Calculated properties

[mBEEF] ZrNbAl4 (space group P6/mmm): volume per atom = 17 A^3/atom
[r2SCAN+rVV10] C4H8ClCuOS (space group P21/c): volume per atom = 10 A^3/atom; vs measured: volume = 10.68 Å³/atom (293 K, diffraction)
[DFT (r2SCAN)] Ta3WRu2 (space group Imma): volume per atom = 16 A^3/atom